DFT results

non-crystalline 70ZnO–30ZrO<sub>2</sub> (mol%); r2SCAN+rVV10 (remark: a learned potential made the glass; this method failed its lab check; its conductivities tend to be low); harmonic (Allen-Feldman) thermal conductivity at 600 K: 1.01 W m-1 K-1
monoclinic Tl<sub>3</sub>La<sub>2</sub>NpTe<sub>6</sub> (space group C2/m); r2SCAN+rVV10; avg. Bader charge (Tl): 0.49 e; avg. Bader charge (La): 1.72 e; avg. Bader charge (Np): 1.66 e; avg. Bader charge (Te): -1.09 e
NbOF3 (space group P212121); Boltzmann equation in r2SCAN; wave-like tunneling fraction of the lattice thermal conductivity at room temperature from the Boltzmann transport equation with r2SCAN: 17.09 %; lattice thermal conductivity anisotropy κ<sub>max</sub>/κ<sub>min</sub> at room temperature (r2SCAN): 1.6; lowest directional κ<sub>L</sub> at room temperature (r2SCAN): 1.74 W m-1 K-1; r2SCAN average phonon linewidth-to-frequency ratio at room temperature: 3.3 %; orientation-averaged phonon thermal conductivity at room temperature from r²SCAN Boltzmann transport calculations: 2.08 W m-1 K-1
rhombohedral TlIn<sub>2</sub>NpBr<sub>6</sub> (space group R3), Mössbauer signal from 237Np nuclei; DFT (r2SCAN); isomer shift (IS) at the Np site relative to NpAl<sub>2</sub>: 29 mm/s
monoclinic Y<sub>2</sub>ZnO<sub>4</sub> (space group C2/m), antisite Zn on the Y sublattice, crystallographic site 4i, (x, y, z) = (0.11, 0, 0.45); hybrid DFT (HSE06); (+1/-1) charge transition level above the VBM: 1.09 eV; (+1/-1) charge transition level below the CBM: 3.54 eV
CuAl2-type Zr<sub>2</sub>Ni, uniaxial [110] strain of +0.75%; EAM (force field); atomic volume: 17.8 Å3/atom [experiment: unstrained Zr2Ni (I4/mcm): volume = 18.47 Å³/atom (diffraction)]
Ca2Mg2As2O (space group I4/mmm); DFT (r2SCAN); √⟨u_c²⟩ of O at 298 K: 0.087 Å; O RMS displacement ⊥ c at 298 K: 0.075 Å
rhombohedral PZT 50/50 (space group R3m), Cu atom occupying a Ti lattice site, growth conditions most conducive to defect formation; r2SCAN with HSE06 band edges; defect formation energy E^f for a mid-gap Fermi level: 0.51 eV
(100) orthorhombic ZrNb<sub>2</sub>C<sub>2</sub> surface (space group Immm), film thickness 4.8 Å; hybrid DFT (HSE06); electronic DOS in a window of about ±0.2 eV centered on the Fermi energy: 0.529 states/eV per atom
cubic LiCaCoH<sub>6</sub> (space group F-43m); DFT (r2SCAN); atomic volume: 8.5 Å3/atom
CdCN2 (space group R-3m), +1% biaxial strain in the (0001) plane; r2SCAN+D3(BJ)-ATM; lowest optical-branch frequency at the BZ center (negative for an imaginary mode): 194.2 cm-1; relative permittivity ε<sub>r</sub> (electronic contribution, averaged over directions): 4.136; zero-frequency electronic refractive index (directional average): 2.034; refractive index difference n<sub>e</sub> − n<sub>o</sub>: 0.643
triclinic Ca<sub>2</sub>ScWS<sub>3</sub>O<sub>3</sub> (space group P1); vdW-DF-cx (remark: doubtful: it includes the strain energy of another functional's geometry); formation enthalpy: -2.19 eV per atom
La2CuAg (space group P4/mmm); DFT (r2SCAN); formation enthalpy: -0.19 eV per atom
monoclinic V<sub>3</sub>NiP<sub>4</sub> (space group Pm); r2SCAN with spin–orbit coupling; Ni orbital moment for magnetization along the b axis: 0.002 Bohr magnetons
rhombohedral Mn<sub>4</sub>GaGe<sub>3</sub> (space group R3); DFT (r2SCAN); formation enthalpy: -0.08 eV per atom
Hf3NbMn4 (space group Pmmm), on the lattice of Ti3NbMn4; DFT (r2SCAN); electronic DOS in a window of about ±0.2 eV centered on the Fermi energy: 0.883 states/eV per atom